Computed values

[r2SCAN+rVV10] orthorhombic Ni3B(201) surface (space group Pnma), spin-unpolarized: E_vac − EF = 5.1 eV
[r2SCAN meta-GGA] hexagonal BaCuGa(10-12) surface (space group P6_3/mmc): E_vac − EF = 2.8 eV
[r2SCAN+SOC] tetragonal AgAl3(110) surface (space group P4/nmm), 4.1 Å thick film: E_vac − EF = 4.5 eV
[r2SCAN meta-GGA] orthorhombic SrAuIn(001) surface (space group Pnma), terminated by Sr over Au: E_vac − EF = 2.7 eV
[RPBE] niggliite (PtSn), (10-10)-oriented surface: E_vac − EF = 4.2 eV
[r2SCAN meta-GGA] orthorhombic CaLa3O4Se3(013) surface (space group Amm2), terminated by O over O and Se: E_vac − EF = 4.2 eV
[HSE06 hybrid DFT] PuIn (space group P4/mmm), (110) surface, 8.8 Å film: E_vac − EF = 3.6 eV
[r2SCAN meta-GGA] tetragonal Tb3Al2(001) surface (space group P4_2/mnm), terminated by 2 Tb over Al: E_vac − EF = 2.9 eV
[r2SCAN meta-GGA] tetragonal Ta5GeB2(110) surface (space group I4/mcm), terminated by half a plane of Ta over B: E_vac − EF = 4.1 eV
[r2SCAN meta-GGA] orthorhombic Y2Ir3Si5(021) surface (space group Ibam), terminated by Y2Ir3Si5 over Y2Ir3Si5: E_vac − EF = 4.3 eV
[r2SCAN+rVV10] AuTaTe5 (space group Cmcm), (041) surface, ending in Te (out of TaTe) over Te, Au, Te, Te, Ta (out of TaTe) and AuTe2: E_vac − EF = 4.5 eV
[r2SCAN+rVV10] monoclinic Ba6As2PN(011) surface (space group P2_1/c), terminated by half a plane of Ba over Ba: E_vac − EF = 2.8 eV
[r2SCAN meta-GGA] orthorhombic SmPdAl(100) surface (space group Pnma), terminated by Sm over Al: E_vac − EF = 2.8 eV
[DFT (PBEsol)] orthorhombic Mg2Si(001) surface (space group Pnma), 16.0 Å thick film: E_vac − EF = 3.7 eV
[r2SCAN meta-GGA] tetragonal Sc2CoAl8(113) surface (space group P4/mmm), terminated by 2 Al over ScAl: E_vac − EF = 4.4 eV
[r2SCAN meta-GGA] monoclinic Zr6C3N2(001) surface (space group C2/m), terminated by 3 Zr over 3 C: E_vac − EF = 4.5 eV
[r2SCAN+rVV10] monoclinic RuIr4Te6Se4(401) surface (space group C2/m): E_vac − EF = 5.2 eV
[DFT (PBEsol)] orthorhombic RhPdZnBi(010) surface (space group Cmcm): E_vac − EF = 4.1 eV
[r2SCAN meta-GGA] tetragonal Zr2Zn(105) surface (space group I4/mmm): E_vac − EF = 3.8 eV
[r2SCAN meta-GGA] tetragonal SmCuP2(105) surface (space group I4/mmm), terminated by half a plane of P over Cu: E_vac − EF = 4.2 eV
[r2SCAN+rVV10] 6R-TaSe2(0001) surface, terminated by Se over Ta, Se and Se: E_vac − EF = 5.5 eV; vs lab value: TaSe2 (P63/mmc): work function = 5.5 eV (film, 4 layers, in-situ ultraviolet photoemission)
[r2SCAN meta-GGA] hexagonal Zr3CoNiPdAl3(11-21) surface (space group P-6), terminated by CoPd over Zr: E_vac − EF = 4.0 eV
[r2SCAN meta-GGA] orthorhombic LaTi2O5(011) surface (space group Pmmn), terminated by O over La: E_vac − EF = 3.2 eV
[HSE06 hybrid DFT] HfRhPtIn (space group I-4m2), (100) surface, 8.4 Å film: E_vac − EF = 4.3 eV
[r2SCAN+SOC] Nb3V4Sn2 (space group P-3m1), (11-20) surface, 6.7 Å film: E_vac − EF = 4.3 eV
[r2SCAN meta-GGA] ordered Hf0.75Ti0.25P, (11-20) surface slab, slab thickness of about 7 Å: E_vac − EF = 4.1 eV
[r2SCAN meta-GGA] hexagonal Sc2Ni3Si(0001) surface (space group P6_3/mmc), terminated by half a plane of Sc over 3 Ni: E_vac − EF = 3.1 eV
[r2SCAN meta-GGA] SrRhPt (space group Imma), (001) surface, ending in half a plane of Rh over Sr: E_vac − EF = 3.3 eV
[r2SCAN meta-GGA] RbAg3Au2 (space group P6/mmm), (10-10) surface: E_vac − EF = 2.5 eV
[r2SCAN meta-GGA] cubic Hf2TcCo(111) surface (space group Fm-3m): E_vac − EF = 3.6 eV
[r2SCAN meta-GGA] monoclinic Sm2RhCu(20-1) surface (space group P2_1/m): E_vac − EF = 2.8 eV
[r2SCAN meta-GGA] tetragonal Ca2FeNi3Ge4(001) surface (space group P-4m2), terminated by Ni over 2 Ge: E_vac − EF = 4.4 eV